DFT results

DFT-PBEsol run on tetragonal ScNi2Si2 in No. 139 finished: resistivity ρ at 300 K = 15.3 micro-ohm cm
DFT-r2SCAN run on tetragonal MoTcZn in No. 107 finished: ρ_calc = 9.85 g cm⁻³, energy above the lowest-energy combination of other phases = 73 meV atom⁻¹, cohesive energy per atom = 4.45 eV atom⁻¹, Fermi-level density of states = 0.75 per eV per atom
DFT-HSE06 run on monoclinic RbBiO2 in No. 15 (remark: without LO-TO splitting) finished: top zone-centre optical mode = 575 cm-1
DFT-r2SCAN run on orthorhombic Cs3As in No. 63 finished: ρ_calc = 4.48 g cm⁻³, energy above the lowest-energy combination of other phases = 16 meV atom⁻¹, cohesive energy per atom = 1.63 eV atom⁻¹
DFT-r2SCAN run on hexagonal GdAgGe in No. 189 finished: ρ_calc = 8.86 g cm⁻³, energy above the lowest-energy combination of other phases = -61 meV atom⁻¹, cohesive energy per atom = 4.26 eV atom⁻¹, Fermi-level density of states = 0.10 per eV per atom
DFT-r2SCAN run on orthorhombic HgSO4 in No. 31 finished: formation energy = -1.14 eV atom⁻¹ [experiment: formation enthalpy = -704.3 kJ/mol (298 K)]
DFT-r2SCAN run on hexagonal Ni2Ta9S6 in No. 189 finished: formation energy = -0.84 eV atom⁻¹
DFT-PBE run on hexagonal ReO3 in No. 191 finished: magnetic moment = 0.08 μ_B/atom
a constant relaxation time in PBEsol run on Cs3Ag3Sb2 in R-3m, temperature: 600, doping: 19 finished: S (n_e = 10¹⁹ cm⁻³, T = 600 K, constant τ) = -355 μV K⁻¹, Seebeck coefficient at 600 K and a hole concentration of 10¹⁹ cm⁻³ in the constant relaxation time approximation = 491 μV K⁻¹
PET-OMat-S+D3(BJ) (machine-learned potential) run on rhombohedral BiSbTe3 in No. 160, free-standing 2D crystal, layer number N = 1 finished: energy of cleavage = 0.39 J m-2
DFT-r2SCAN run on monoclinic KVTeO5 in No. 14, nonmagnetic calculation finished: V/N = 17.7 Å³/atom [experiment: KVTeO5 (P21/c): volume = 15.41 Å³/atom (293 K, diffraction)]
r2SCAN+rVV10 run on VO(OH)2 in Amm2 finished: ρ_calc = 3.37 g cm⁻³, energy above the lowest-energy combination of other phases = 7 meV atom⁻¹, cohesive energy per atom = 4.89 eV atom⁻¹ [experiment: VO(OH)2 (duttonite, C2/c): density = 3.24 g/cm³]
a test of r2SCAN's magnetic order (no splitting calculated) run on FeMo3S4 in P-1 finished: average altermagnetic spin splitting (HSE06) = 0.000 eV
DFT-PBE run on MgPt3H in Pm-3m finished: formation energy = -0.40 eV atom⁻¹
DFT-r2SCAN run on orthorhombic PbFeO(BO3) in No. 62 finished: calculated bandgap = 1.57 eV
DFT-r2SCAN run on MnRuOs3 in Pmma finished: ρ_calc = 17.55 g cm⁻³, energy above the lowest-energy combination of other phases = 11 meV atom⁻¹, cohesive energy per atom = 6.81 eV atom⁻¹, Fermi-level density of states = 0.59 per eV per atom
PET-OMAD-S (machine-learned potential) run on rhombohedral Zr5CN4 in No. 166 (remark: without LO-TO splitting) finished: top zone-centre optical mode = 598 cm-1
r2SCAN+rVV10 run on ZrCl3 in C2/m finished: ε(0) = 6.4
r2SCAN with independent particles and HSE06's gap, at long wavelengths run on orthorhombic CaSc2O4 in No. 63, gap: HSE06, wavelength: 589, thickness: 500 finished: independent-particle refractive index in the long-wavelength limit = 1.97, Δn(ω→0) in the IPA = 0.039
r2SCAN+rVV10 run on hexagonal Na2Ta3O6 in No. 189 finished: formation energy = -2.59 eV atom⁻¹
DFT (LDA) run on B2 ScCu finished: density of electronic states g(E) within roughly 0.2 eV on either side of the Fermi level = 0.675 states/eV per atom, mean Fermi velocity ⟨v_F⟩ = 4.778 10⁵ m/s, polarization-averaged intraband plasma energy = 5.258 eV, bulk resistivity × MFP, directional mean = 9.402 10⁻¹⁶ Ω m²
DFT-PBEsol run on hcp Sc in No. 194 finished: bulk resistivity × MFP, directional mean = 8.695 10⁻¹⁶ Ω m², basal-plane resistivity scaling figure of merit (ρ_0λ) = 13.58 10⁻¹⁶ Ω m², c-axis resistivity–mean free path product = 5.057 10⁻¹⁶ Ω m², Poisson's ratio ν_H in the Hill approximation = 0.250, longitudinal wave speed c_L in a polycrystal = 5.720 km/s, transverse wave speed c_T in a polycrystalline solid = 3.302 km/s [experiment: Poisson's ratio = 0.279 (α), longitudinal speed of sound = 5.57 km/s (polycrystal, transducer transit time), transverse speed of sound = 3.07 km/s (polycrystal, transducer transit time)]
DFT-HSE06 run on monoclinic BaThBr6 in No. 15 finished: calculated bandgap = 4.93 eV
DFT-PBE run on LaRh2Si2 in I4/mmm, on the lattice of LaCu2Si2 finished: density of electronic states g(E) within roughly 0.2 eV on either side of the Fermi level = 0.594 states/eV per atom